DFT results

Crystal & Symmetry & System & Theory & Remark & Result & lab value \\
\hline
Cs$_2$RhF$_4$Cl$_2$ & I4/mmm & (100) slab, film 3.5 angstroms in thickness & WC & - & VBM depth below vacuum 5.50 eV & - \\
La6UO12 & R-3 & +1% biaxial strain in the (0001) plane & r2SCAN+SOC & doubtful & directionally averaged hole effective mass (harmonic mean) 3.692 mₑ & - \\
magnesium germanium diarsenide & I$\bar{4}$2d & - & r2SCAN & - & ΔE$_f$ -0.36 eV/atom & - \\
La2Au2In3 & C2/m & - & r2SCAN & - & reflectivity (450 nm) 51 %; reflectivity (550 nm) 58 %; reflectivity (633 nm) 59 %; reflectivity (650 nm) 60 % & - \\
Ag$_2$Al$_{13}$ & P$\bar{1}$ & - & r2SCAN & - & elastic constant C$_{24}$ -1.5 GPa; elastic constant C$_{25}$ -1.7 GPa; elastic constant C$_{26}$ -0.1 GPa; elastic constant C$_{34}$ -3.4 GPa; elastic constant C$_{35}$ -1.1 GPa; elastic constant C$_{36}$ 1.6 GPa & - \\
Sc$_4$InGaC$_2$ & P$\bar{6}$m2 & - & r2SCAN & - & absorption cross section per particle volume (C$_{abs}$/V) for a small sphere immersed in water, 400 to 700 nm 21 μm²/μm³; absorption cross section per particle volume (C$_{abs}$/V) for a small sphere immersed in water, 700 to 1350 nm 5.8 μm²/μm³ & - \\
TlCoUS3 & Cmcm & at 300 K & r2SCAN & - & Λ$_{median}$ of heat-carrying phonons 5.9 nm; median velocity of the phonons responsible for heat conduction 1.5 km s⁻¹; median phonon scattering time for heat-carrying modes 3.9 ps & - \\
Ti$_2$NiP & P2$_1$/m & - & r2SCAN & - & absorption cross section per particle volume (C$_{abs}$/V) for a small sphere immersed in water, 400 to 700 nm 12 μm²/μm³; absorption cross section per particle volume (C$_{abs}$/V) for a small sphere immersed in water, 700 to 1350 nm 5.8 μm²/μm³ & - \\
SrCuIrO$_6$ & C2 & - & r2SCAN & - & K/G 2.60; longitudinal speed of sound 4.70 km s⁻¹; shear-wave speed c$_s$ 2.37 km s⁻¹; average sound velocity 2.66 km s⁻¹; characteristic Debye temperature Θ 332 K; minimum lattice thermal conductivity 0.92 W m-1 K-1 & - \\
alpha-quartz silicon dioxide & - & carbon–copper complex (C$_\text{Si}$–Cu$_\text{i}$) & HSE06 & C_Si–Cu_i(-3) can rearrange into a lower defect; the host may rearrange around C_Si–Cu_i(-3); some electrons of C_Si–Cu_i(-3) may be the host's own; C_Si–Cu_i(-3) may not be converged; C_Si–Cu_i can rearrange into a lower defect; shallow levels aren't counted & q$_{min}$ (most negative stable charge) -3 e & - \\
Ca3P3N7 & P2/c & - & r2SCAN & - & F$_{vib}$(50 K) 92 meV atom⁻¹; F$_{vib}$(100 K) 91 meV atom⁻¹; F$_{vib}$(200 K) 84 meV atom⁻¹; F$_{vib}$(298 K) 70 meV atom⁻¹; F$_{vib}$(600 K) -2 meV atom⁻¹; F$_{vib}$(1000 K) -149 meV atom⁻¹ & - \\
Ca5Au3 & I4/mcm & (001) surface, ending in Au over 2 Ca & r2SCAN & - & vacuum work function 3.29 eV & - \\
Na$_2$SrCaCl$_6$ & R3 & - & r2SCAN+rVV10 & - & effective mass of holes in the a–b plane 11 mₑ; hole effective mass along [001] 3.9 mₑ & - \\
In5GaP5As & Pmm2 & on the lattice of In5GaP5Sb & r2SCAN & - & theoretical minimum vertical band gap 0.680 eV & - \\
ScPd$_5$Al$_2$ & I4/mmm & - & r2SCAN & - & ρλ along the worst axis 33.3 ×10⁻¹⁶ Ω m² & - \\
cubic BaF2 & Fm-3m & - & PBE0 & - & volume 19.9 Å³/atom & volume = 19.86 Å³/atom (diffraction) \\
Pa6UN12 & R-3 & - & r2SCAN & - & energy above the hull (EAH) 0.0 meV atom⁻¹; energy of cohesion 7.28 eV/atom; volumetric mass density 10.78 g/cm^3; SOC-corrected formation energy -1.991 eV/atom & - \\
Cs$_2$CdS$_2$ & Ibam & biaxially strained by -1.6% in the (010) plane & r2SCAN & - & total energy per atom referenced to zero strain 2.393 meV atom⁻¹; average in-plane normal stress (+ tensile, − compressive) -0.692 GPa & - \\
Sb2O2(SO4) & P21212 & - & r2SCAN+rVV10 & - & compression modulus 29 GPa & - \\
PrN(100) with a Na(100) overlayer & - & - & r2SCAN+rVV10 with HSE06 band edges & this method failed a lab check: a barrier's change between two metals on one substrate; 4f levels left out & Schottky barrier Φ$_n$ -0.45 eV; Schottky barrier Φ$_p$ 0.86 eV & - \\
MnPt$_2$Al & - & slab model of the (110) surface, t ≈ 12 Å, outermost Al atoms replaced with Zn & HSE06 & - & theoretical bandgap 0.00 eV & - \\
TaV$_5$Pt$_2$ & P$\bar{4}$m2 & - & r2SCAN & metallic, and in good metals electrons carry most of the heat & K/G 1.88; longitudinal speed of sound 5.50 km s⁻¹; shear-wave speed c$_s$ 3.07 km s⁻¹; average sound velocity 3.41 km s⁻¹; characteristic Debye temperature Θ 417 K; minimum lattice thermal conductivity 1.1 W m-1 K-1 & - \\
KSrF$_4$ & I4$_1$/amd & - & r2SCAN & - & CIE 1976 lightness 61; CIELAB a* (+ red, − green) -5; colour coordinate b* 11; CIELAB chroma C* 12 & - \\
Ag4AuSn & C2 & -2.4% uniaxial strain along [001] & PET-MAD-S 1.6 (machine-learned potential) & - & minimum optical phonon frequency ω$_{min}$ at the Γ point (imaginary modes negative) 58.24 cm-1 & - \\